Computed values

| compound | symmetry | theory | atomic volume [Å3/atom] | experimental value |
|---|---|---|---|---|
| NiZrHfAs | P21/m | r²SCAN | 17 | - |
| TaPb2O4 | I4/mmm | MACE-MPA-0 (machine-learned potential) | 16 | - |
| CsAsPo2 | R-3m | r²SCAN+rVV10 | 38 | - |
| demicheleite-(Cl) (BiSCl) | Pnma | r²SCAN0 | 27 | volume = 25.79 Å³/atom (diffraction) |